K₂AgNbO₄ (space group I4̄), keeping the K₂NaNbO₄ lattice
functional: GGA-PBEsol
lowest zone-center optical phonon frequency (negative if imaginary): 58.86 1/cm
mean clamped-ion dielectric constant: 3.295
long-wavelength refractive index n_∞ averaged over polarisation directions: 1.815
refractive index difference n_e − n_o: 0.024

KAgPaSe₄ (space group P2₁/m)
functional: r²SCAN+rVV10
mean atoms-in-molecules (AIM) charge on K: 0.82 e
mean atoms-in-molecules (AIM) charge on Ag: 0.19 e
mean atoms-in-molecules (AIM) charge on Pa: 2.13 e
mean atoms-in-molecules (AIM) charge on Se: -0.79 e

Sc3CuAl3Sn2 (space group P-62m)
functional: r2SCAN meta-GGA
theoretical band gap including spin-orbit coupling: 0.00 eV

Cu₂O(AsO₄) (space group Pnnm)
functional: HSE06 hybrid DFT
theoretical electronic band gap: 0.35 eV

MgAl₂O₄ (space group Cmcm), under uniaxial strain of -0.5% in the [001] direction
functional: r2SCAN meta-GGA
lowest zone-center optical phonon frequency (negative if imaginary): 116.5 1/cm
mean clamped-ion dielectric constant: 3.087
long-wavelength refractive index n_∞ averaged over polarisation directions: 1.757
experimental value: unstrained MgAl2O4 (Fd-3m): electronic permittivity = 2.96 (square of refractive index); unstrained MgAl2O4 (spinel, Fd-3m): refractive index = 1.719 (at 589 nm, natural mineral)

body-centered cubic V, under uniaxial strain of -0.75% in the [111] direction
functional: PET-OMAD-S (machine-learned potential)
atomic volume: 12.9 Å³ per atom
experimental value: unstrained V (Im-3m): volume = 13.83 Å³/atom (diffraction)

Cs₂RbAcCl₆ (space group C2/m)
functional: HSE06 hybrid DFT
theoretical electronic band gap: 6.42 eV

W₀.₇₄₄Hf₀.₂₅₆S₂ (space group R3m), random solid solution
functional: r²SCAN+rVV10
remark: The semilocal gap was 0.11 eV narrower at other k-points than at the end members' valleys, so the gap is too wide by about that
atomic volume: 18.9 Å³ per atom

CaScZnGa (space group F4̄3m)
functional: GGA-PBEsol
remark: without LO-TO splitting
maximum zone-center phonon frequency (no LO-TO splitting): 224 1/cm

HfO2 (space group Pca21), Zr on Hf's site next to Zr on Hf's site
functional: HSE06 hybrid DFT
remark: shallow levels aren't counted
highest stable charge state q_max: 0 e
lower limit of the stable charge-state range: -1 e

Zn4V2O9 (space group P21), Cl on O's site, site 2a at 0.01 0.18 0.08
functional: r²SCAN with HSE06 band edges
remark: further charges may be stable
emission FWHM at 300 K for hole capture in charge state 0: 0.65 eV

TaO₂At (space group Cmcm)
functional: r²SCAN+D3(BJ)
direction-averaged hole mass m_h (harmonic mean): 0.558 mₑ
G_VRH: 39.26 GPa
Young's modulus E in the Hill approximation: 97.50 GPa
ν (Hill average): 0.242

Ba3CaSb2O9 (space group C2/c)
functional: r²SCAN+SOC
SOC-induced valence-band spin splitting: 0.00 meV
k-linear spin-splitting coefficient of the valence band: 0.00 eV Å
spin-splitting energy ΔE (CB): 0.00 meV
k-linear conduction-band spin-splitting coefficient: 0.00 eV Å

BaGa₂P₂O₇ (space group R32)
functional: N12
remark: doubtful: the cell's symmetry or starting geometry may have kept it from a lower structure
direction-averaged hole mass m_h (harmonic mean): 1.293 mₑ

C₂₂H₂₈Cl₆O₉ (space group R3m)
functional: r²SCAN+rVV10
energy offset between the first and second valence bands: 0.00 eV

ScNbO₄ (space group C2/m), under biaxial strain of +0.8% in the (001) plane
functional: r2SCAN meta-GGA
total energy per atom referenced to zero strain: 1.965 meV per atom
mean in-plane stress σ_∥ (positive = tensile): 2.810 GPa